Computed values

| compound | space group | case | experiment | theory | remark | result |
|---|---|---|---|---|---|---|
| Ag3NbSe4 | P-43m | - | - | r2SCAN+rVV10 | - | elastic tensor component C11 51.6 GPa; elastic tensor component C12 11.0 GPa; elastic tensor component C44 6.2 GPa |
| BaAuGa2Ge | P4mm | - | - | r2SCAN | - | absorptive part of the interband relative permittivity at 0.5 eV 102; absorptive part of the interband relative permittivity at 0.75 eV 52; absorptive part of the interband relative permittivity at 1 eV 33; absorptive part of the interband relative permittivity at 1.25 eV 23; absorptive part of the interband relative permittivity at 1.5 eV 19; absorptive part of the interband relative permittivity at 2 eV 13 |
| double perovskite Ca2ScSbO6 | - | Mg_Sc | - | HSE06 | - | charge-state transition level (-1/+1) referenced to the VBM 0.89 eV; charge-state transition level (-1/+1) under the CBM 4.90 eV |
| Sc4GeCSb | Cmcm | - | - | r2SCAN | - | nearest-neighbour Sc–C distance 2.20 Å; nearest-neighbour Sc–Ge distance 2.87 Å; nearest-neighbour Sc–Sb distance 2.90 Å |
| HI | Cmc21 | at 1 GPa | HI (C2/c) at ambient pressure: volume 28.91 Å³/atom (diffraction) | rVV10 | - | cell volume per atom 24.8 Å^3/atom |
| Li3TaO4 | P2/c | - | Li3TaO4 (alloy, Fm-3m): band gap 4.65 eV | HSE06 | - | calculated band-gap energy 6.23 eV |
| KGe | I41/acd | - | - | r2SCAN shifted to the HSE06 gap | - | calculated offset of the absorption onset above the band gap 0.29 eV; lowest photon energy with direct absorption coefficient α_dir ≥ 10 μm⁻¹ 2.05 eV; direct optical absorption coefficient α at λ = 589 nm 14 per μm; limiting efficiency of a 0.5-micrometre-thick solar cell based on the direct absorption spectrum 22.0 % |
| CuGaGe13Si17 | Pm | - | - | r2SCAN | - | cell volume per atom 21.1 Å^3/atom |
| weberite-type Ag2Te2O7 | - | - | - | r2SCAN with spin–orbit coupling | The undoped crystal's own electrons and holes change the coefficient by 10 μV/K or more up to 10²¹ per cm³ at 300 K, up to 10²¹ at 600 K and up to 10²¹ at 900 K, and the second set's often at heavier doping and lower temperature too. Those values, of which some even have their sign reversed, hang on the overlap, and on giving electrons and holes the same relaxation time. r2SCAN can close a real gap. HSE06 gives these bands a gap of 0.65 eV; The holes are so heavy that they may hop rather than move in bands, which the calculation assumes | intrinsic σ/τ along the a axis at 300 K 5.1 ×10¹⁸ per Ω m s; intrinsic σ/τ along the a axis at 600 K 12 ×10¹⁸ per Ω m s; intrinsic σ/τ along the a axis at 900 K 18 ×10¹⁸ per Ω m s; relaxation-time-normalized electrical conductivity of the undoped crystal parallel to the b axis at 300 K 7.3 ×10¹⁸ per Ω m s; relaxation-time-normalized electrical conductivity of the undoped crystal parallel to the b axis at 600 K 15 ×10¹⁸ per Ω m s; relaxation-time-normalized electrical conductivity of the undoped crystal parallel to the b axis at 900 K 23 ×10¹⁸ per Ω m s |
| antiferrodistortive SrTiO3 | - | Va_Sr | - | HSE06 | sensitive to the host's soft mode; the perfect host can distort, which the reference lacks; the host may rearrange around v_Sr(0) | charge-state transition level (-2/0) referenced to the VBM 0.59 eV; charge-state transition level (-2/0) under the CBM 2.80 eV |
| CuFeSe2 | P1 | - | - | r2SCAN+rVV10 | - | largest local moment 3.41 μ_B; saturation magnetisation μ_0M_s 0.00 T; ferromagnetic stabilization energy relative to the lowest competing magnetic order -304 meV per magnetic atom |
| (110)-oriented K2In2GeSe6 surface | Cc | - | - | r2SCAN+rVV10 | - | surface energy σ 0.31 J/m² |
| TaFe2Ni | P4/mmm | - | - | r2SCAN | - | lightness in the CIE L*a*b* color space 81; color coordinate a* -4; CIELAB b* 0.00; CIELAB chroma 4 |
| SnWF6 | C2/c | - | - | r2SCAN+U | - | energy above the convex hull 0.0 meV per atom; ρ_calc 5.50 g cm⁻³ |
| arsenopyrite-type FeSbS | - | - | - | r2SCAN | - | maximum polar-mode LO frequency ωLO 444 cm-1 |
| CdHg2ZnTeS3 | Amm2 | +6.75% shear strain between [010] and [001] | - | GAM | without LO-TO splitting | highest Γ-point phonon frequency 261 cm-1 |